First-principles data

* AsLaS₃ (P2₁/m, No. 11): DFT-r2SCAN (remark: elastically unstable) C46 2.0 GPa
* H₁₄N₄O₆RuS₂ (P2₁/c, No. 14): r2SCAN+rVV10 average volume per atom 8.2 Å^3/atom [experimental value: volume = 8.57 Å³/atom (diffraction)]
* AlInO₃ (P6₃/mmc, No. 194): r2SCAN+rVV10 with independent particles and HSE06's gap, where absorption reaches 1 per μm (remark: by direct transitions alone, 0.35 eV above the indirect gap) threshold energy hν for an absorption coefficient of 1 per micron 4.46 eV
* YScS2 (R3m): DFT-r2SCAN C11 171 GPa, C12 50.3 GPa, C13 68.4 GPa, C33 182 GPa, C44 73.5 GPa, C14 -8.1 GPa
* AuPSr₂ (P2₁/m, No. 11), temperature: 600 K: r2SCAN+rVV10 cubic-to-harmonic force ratio in percent at classical thermal displacements 27, percent of heat-carrying phonon scattering due to four-phonon processes 14, percent of lattice heat conduction due to interband phonon tunneling 15
* Ca₂Cu (C2/m, No. 12): DFT-r2SCAN mean Bader effective charge QB of Ca 1.01 e, mean Bader effective charge QB of Cu -1.87 e
* Au₆Ti₂Zr (C2/m, No. 12): DFT-r2SCAN N(EF) including spin-orbit coupling 0.64 per eV per atom
* Al₃GaN₄ (Cm, No. 8), temperature: 300 K: DFT-r2SCAN κ_lat (a axis) 130 W/m-K, κph ∥ b 170 W/m-K, lattice part of the thermal conductivity along c 140 W/m-K
* Hf₅Sn₂ (Cmcm, No. 63): DFT-r2SCAN absorption cross section per unit volume of a small sphere in water from 400 to 700 nm 16 μm²/μm³, absorption cross section per unit volume of a small sphere in water from 700 to 1350 nm 5.6 μm²/μm³
* LaNaO₆Pb₂ (P4/mmm, No. 123): DFT-PBEsol N(E) within ~0.2 eV of EF 0.184 states/eV per atom
* Mg₂NiO₂S₂ (Cmmm, No. 65): PBEsol+DMFT largest long-lived d-shell local moment in the paramagnetic state 1.757 μ_B, largest instantaneous d-shell magnetic moment 1.837 μ_B
* C₄H₆CuN₈ (P2₁/c, No. 14): r2SCAN+rVV10 first-order pressure coefficient of the electronic gap -103 meV/GPa, computed volume deformation potential of the band gap aV 1.39 eV, computed direct-gap volume deformation potential aV 1.79 eV, slope of ln(magnetic moment) vs. ln(volume) 0.09, bulk modulus under hydrostatic loading 13.5 GPa
* C21H17NO (Pc): r2SCAN+rVV10 nitrogen 2p occupation number per atom 3.1, DOS-weighted average of E − E_VBM over occupied N 2p states -4.46 eV
* Ti3Zn2Al (P4/mmm): DFT-r2SCAN g(EF) 0.40 per eV per atom
* Au₂SnY₂ (P4/mbm, No. 127): DFT-r2SCAN C11 132 GPa, C12 76.2 GPa, C13 68.0 GPa, C33 127 GPa, C44 47.1 GPa, C66 43.3 GPa
* WTe2 (R3m): DFT-r2SCAN ordinary refractive index 4.192, nc 2.805